Simulation summary

- AuBa5I5 (C2/m): r2SCAN+rVV10 isochoric heat capacity (50 K) 199 J/(mol K), isochoric heat capacity (100 K) 252 J/(mol K), isochoric heat capacity (200 K) 268 J/(mol K), isochoric heat capacity (298 K) 272 J/(mol K), isochoric heat capacity (600 K) 274 J/(mol K), isochoric heat capacity (1000 K) 274 J/(mol K)
- double perovskite Ca2MnO6W: r2SCAN+U isochoric heat capacity (50 K) 29 J/(mol K), isochoric heat capacity (100 K) 85 J/(mol K), isochoric heat capacity (200 K) 160 J/(mol K), isochoric heat capacity (298 K) 197 J/(mol K), isochoric heat capacity (600 K) 233 J/(mol K), isochoric heat capacity (1000 K) 243 J/(mol K)
- PtInF6 (P-1): r²SCAN isochoric heat capacity (50 K) 41.6 J/(mol K), isochoric heat capacity (100 K) 90.4 J/(mol K), isochoric heat capacity (200 K) 144.8 J/(mol K), isochoric heat capacity (298 K) 168.8 J/(mol K), isochoric heat capacity (600 K) 190.4 J/(mol K), isochoric heat capacity (1000 K) 196.0 J/(mol K)
- griceite (lithium fluoride) (LiF): r²SCAN isochoric heat capacity (50 K) 1.8 J/(mol K), isochoric heat capacity (100 K) 12.4 J/(mol K), isochoric heat capacity (200 K) 31.6 J/(mol K), isochoric heat capacity (298 K) 39.8 J/(mol K), isochoric heat capacity (600 K) 47.0 J/(mol K), isochoric heat capacity (1000 K) 48.8 J/(mol K); vs measured: heat capacity 41.6 J/(mol K) (298.15 K, evaluated compilation)
- BIN2Sr2 (P21/m): r²SCAN isochoric heat capacity (50 K) 46.2 J/(mol K), isochoric heat capacity (100 K) 76.2 J/(mol K), isochoric heat capacity (200 K) 105.0 J/(mol K), isochoric heat capacity (298 K) 118.8 J/(mol K), isochoric heat capacity (600 K) 135.6 J/(mol K), isochoric heat capacity (1000 K) 143.4 J/(mol K)
- N4OTi8 (P-4m2): r²SCAN isochoric heat capacity (50 K) 23 J/(mol K), isochoric heat capacity (100 K) 91 J/(mol K), isochoric heat capacity (200 K) 196 J/(mol K), isochoric heat capacity (298 K) 250 J/(mol K), isochoric heat capacity (600 K) 302 J/(mol K), isochoric heat capacity (1000 K) 316 J/(mol K)
- chromium(III) metaphosphate (CrP3O9) (P21/c): r2SCAN+U isochoric heat capacity (50 K) 25 J/(mol K), isochoric heat capacity (100 K) 69 J/(mol K), isochoric heat capacity (200 K) 147 J/(mol K), isochoric heat capacity (298 K) 196 J/(mol K), isochoric heat capacity (600 K) 272 J/(mol K), isochoric heat capacity (1000 K) 302 J/(mol K)
- Bi2Ca3Te6 (R-3m): r2SCAN+rVV10 isochoric heat capacity (50 K) 141 J/(mol K), isochoric heat capacity (100 K) 222 J/(mol K), isochoric heat capacity (200 K) 258 J/(mol K), isochoric heat capacity (298 K) 267 J/(mol K), isochoric heat capacity (600 K) 273 J/(mol K), isochoric heat capacity (1000 K) 274 J/(mol K)
- PbS (Pnma): r2SCAN+rVV10 isochoric heat capacity (50 K) 23.6 J/(mol K), isochoric heat capacity (100 K) 37.2 J/(mol K), isochoric heat capacity (200 K) 45.8 J/(mol K), isochoric heat capacity (298 K) 48.0 J/(mol K), isochoric heat capacity (600 K) 49.4 J/(mol K), isochoric heat capacity (1000 K) 49.8 J/(mol K); vs measured: PbS (galena, Fm-3m): heat capacity 49.6 J/(mol K) (273 K)
- MnS4ScZn (Imma): r²SCAN isochoric heat capacity (50 K) 35.0 J/(mol K), isochoric heat capacity (100 K) 90.3 J/(mol K), isochoric heat capacity (200 K) 142.8 J/(mol K), isochoric heat capacity (298 K) 158.9 J/(mol K), isochoric heat capacity (600 K) 170.1 J/(mol K), isochoric heat capacity (1000 K) 172.9 J/(mol K)
- GeSSe (Pmm2): r2SCAN+rVV10 isochoric heat capacity (50 K) 21.3 J/(mol K), isochoric heat capacity (100 K) 42.0 J/(mol K), isochoric heat capacity (200 K) 61.5 J/(mol K), isochoric heat capacity (298 K) 68.1 J/(mol K), isochoric heat capacity (600 K) 72.9 J/(mol K), isochoric heat capacity (1000 K) 74.1 J/(mol K)
- nickel thiophosphate (R-3): r2SCAN+rVV10 isochoric heat capacity (50 K) 0.45 k_B per atom, isochoric heat capacity (100 K) 1.30 k_B per atom, isochoric heat capacity (200 K) 2.19 k_B per atom, isochoric heat capacity (298 K) 2.55 k_B per atom, isochoric heat capacity (600 K) 2.86 k_B per atom, isochoric heat capacity (1000 K) 2.95 k_B per atom
- N6ScW2Y (C2/c): r²SCAN isochoric heat capacity (50 K) 30 J/(mol K), isochoric heat capacity (100 K) 79 J/(mol K), isochoric heat capacity (200 K) 146 J/(mol K), isochoric heat capacity (298 K) 182 J/(mol K), isochoric heat capacity (600 K) 225 J/(mol K), isochoric heat capacity (1000 K) 240 J/(mol K)
- Ba2MgN4Re (P21/m): r²SCAN isochoric heat capacity (50 K) 41.6 J/(mol K), isochoric heat capacity (100 K) 85.6 J/(mol K), isochoric heat capacity (200 K) 136.8 J/(mol K), isochoric heat capacity (298 K) 161.6 J/(mol K), isochoric heat capacity (600 K) 187.2 J/(mol K), isochoric heat capacity (1000 K) 194.4 J/(mol K)
- trisodium trithioarsenite (Na3AsS3) (P213): r²SCAN isochoric heat capacity (50 K) 54.6 J/(mol K), isochoric heat capacity (100 K) 110.6 J/(mol K), isochoric heat capacity (200 K) 151.2 J/(mol K), isochoric heat capacity (298 K) 163.1 J/(mol K), isochoric heat capacity (600 K) 171.5 J/(mol K), isochoric heat capacity (1000 K) 173.6 J/(mol K)
- α-cupric pyrophosphate (Cu2P2O7) (C2/c): r²SCAN isochoric heat capacity (50 K) 31 J/(mol K), isochoric heat capacity (100 K) 76 J/(mol K), isochoric heat capacity (200 K) 141 J/(mol K), isochoric heat capacity (298 K) 180 J/(mol K), isochoric heat capacity (600 K) 238 J/(mol K), isochoric heat capacity (1000 K) 258 J/(mol K)
- Mg2SnGeN4 (Pmn21): r²SCAN isochoric heat capacity (50 K) 14.4 J/(mol K), isochoric heat capacity (100 K) 46.4 J/(mol K), isochoric heat capacity (200 K) 104.0 J/(mol K), isochoric heat capacity (298 K) 140.8 J/(mol K), isochoric heat capacity (600 K) 180.8 J/(mol K), isochoric heat capacity (1000 K) 192.0 J/(mol K)
- BaBiIO2 (Cmcm): r²SCAN isochoric heat capacity (50 K) 48.0 J/(mol K), isochoric heat capacity (100 K) 74.5 J/(mol K), isochoric heat capacity (200 K) 101.0 J/(mol K), isochoric heat capacity (298 K) 112.0 J/(mol K), isochoric heat capacity (600 K) 121.0 J/(mol K), isochoric heat capacity (1000 K) 123.5 J/(mol K)
- Mg2P2Zn (P3m1): r²SCAN isochoric heat capacity (50 K) 24.5 J/(mol K), isochoric heat capacity (100 K) 63.5 J/(mol K), isochoric heat capacity (200 K) 100.5 J/(mol K), isochoric heat capacity (298 K) 112.5 J/(mol K), isochoric heat capacity (600 K) 121.5 J/(mol K), isochoric heat capacity (1000 K) 123.5 J/(mol K)
- MnFe2F6 (P42/mnm): r2SCAN+U isochoric heat capacity (50 K) 36.9 J/(mol K), isochoric heat capacity (100 K) 99.0 J/(mol K), isochoric heat capacity (200 K) 169.2 J/(mol K), isochoric heat capacity (298 K) 195.3 J/(mol K), isochoric heat capacity (600 K) 216.0 J/(mol K), isochoric heat capacity (1000 K) 221.4 J/(mol K)
- K6Si2O7 (P21/c): r²SCAN isochoric heat capacity (50 K) 80 J/(mol K), isochoric heat capacity (100 K) 172 J/(mol K), isochoric heat capacity (200 K) 255 J/(mol K), isochoric heat capacity (298 K) 296 J/(mol K), isochoric heat capacity (600 K) 345 J/(mol K), isochoric heat capacity (1000 K) 363 J/(mol K)
- rhombohedral bismuth triselenide (Bi2Se3): r2SCAN+rVV10 isochoric heat capacity (50 K) 65.0 J/(mol K), isochoric heat capacity (100 K) 102.5 J/(mol K), isochoric heat capacity (200 K) 118.5 J/(mol K), isochoric heat capacity (298 K) 122.0 J/(mol K), isochoric heat capacity (600 K) 124.0 J/(mol K), isochoric heat capacity (1000 K) 124.5 J/(mol K); vs measured: heat capacity 124.3 J/(mol K) (298 K)
- Ba4Nb2WO12 (R3m): r²SCAN isochoric heat capacity (50 K) 87 J/(mol K), isochoric heat capacity (100 K) 196 J/(mol K), isochoric heat capacity (200 K) 319 J/(mol K), isochoric heat capacity (298 K) 380 J/(mol K), isochoric heat capacity (600 K) 445 J/(mol K), isochoric heat capacity (1000 K) 462 J/(mol K)
- CaMnSi2O6 (C2/c): r2SCAN+U isochoric heat capacity (50 K) 19 J/(mol K), isochoric heat capacity (100 K) 65 J/(mol K), isochoric heat capacity (200 K) 132 J/(mol K), isochoric heat capacity (298 K) 170 J/(mol K), isochoric heat capacity (600 K) 220 J/(mol K), isochoric heat capacity (1000 K) 238 J/(mol K)
- Ir2O12Y5 (C2/m): r²SCAN isochoric heat capacity (50 K) 51 J/(mol K), isochoric heat capacity (100 K) 150 J/(mol K), isochoric heat capacity (200 K) 300 J/(mol K), isochoric heat capacity (298 K) 374 J/(mol K), isochoric heat capacity (600 K) 445 J/(mol K), isochoric heat capacity (1000 K) 464 J/(mol K)
- Nb2O6Ra (P21/c): r²SCAN isochoric heat capacity (50 K) 34.2 J/(mol K), isochoric heat capacity (100 K) 79.2 J/(mol K), isochoric heat capacity (200 K) 141.3 J/(mol K), isochoric heat capacity (298 K) 173.7 J/(mol K), isochoric heat capacity (600 K) 207.9 J/(mol K), isochoric heat capacity (1000 K) 218.7 J/(mol K)
- Cd2K2O3 (P21/c): r²SCAN isochoric heat capacity (50 K) 51.8 J/(mol K), isochoric heat capacity (100 K) 98.7 J/(mol K), isochoric heat capacity (200 K) 140.0 J/(mol K), isochoric heat capacity (298 K) 156.1 J/(mol K), isochoric heat capacity (600 K) 169.4 J/(mol K), isochoric heat capacity (1000 K) 172.9 J/(mol K)
- B2BiMnO6 (P-1): r2SCAN+U isochoric heat capacity (50 K) 29 J/(mol K), isochoric heat capacity (100 K) 71 J/(mol K), isochoric heat capacity (200 K) 128 J/(mol K), isochoric heat capacity (298 K) 163 J/(mol K), isochoric heat capacity (600 K) 214 J/(mol K), isochoric heat capacity (1000 K) 234 J/(mol K)
- Ba2H4Pd (Pnma): r²SCAN isochoric heat capacity (50 K) 47.6 J/(mol K), isochoric heat capacity (100 K) 69.3 J/(mol K), isochoric heat capacity (200 K) 98.0 J/(mol K), isochoric heat capacity (298 K) 118.3 J/(mol K), isochoric heat capacity (600 K) 149.8 J/(mol K), isochoric heat capacity (1000 K) 163.8 J/(mol K)
- FeO6SrTe (C2): r2SCAN+U isochoric heat capacity (50 K) 28.8 J/(mol K), isochoric heat capacity (100 K) 70.2 J/(mol K), isochoric heat capacity (200 K) 132.3 J/(mol K), isochoric heat capacity (298 K) 168.3 J/(mol K), isochoric heat capacity (600 K) 207.0 J/(mol K), isochoric heat capacity (1000 K) 217.8 J/(mol K)
- Sc2HfS5 (Cmcm): r²SCAN isochoric heat capacity (50 K) 45.6 J/(mol K), isochoric heat capacity (100 K) 103.2 J/(mol K), isochoric heat capacity (200 K) 160.8 J/(mol K), isochoric heat capacity (298 K) 180.0 J/(mol K), isochoric heat capacity (600 K) 194.4 J/(mol K), isochoric heat capacity (1000 K) 197.6 J/(mol K)
- CaCTeO5 (Pbca): r²SCAN isochoric heat capacity (50 K) 24.8 J/(mol K), isochoric heat capacity (100 K) 66.4 J/(mol K), isochoric heat capacity (200 K) 112.0 J/(mol K), isochoric heat capacity (298 K) 136.8 J/(mol K), isochoric heat capacity (600 K) 172.8 J/(mol K), isochoric heat capacity (1000 K) 188.0 J/(mol K)